Calculated properties

As measured, SmScO3 (Pnma) has a band gap of 5.55 eV (film, ellipsometry). Within G₀W₀@PBE, the samarium scandium oxide SmScO3 (Pnma) (using the r²SCAN-relaxed structure) (remark: 4f levels left out) is found to have a calculated band gap of 6.83 eV.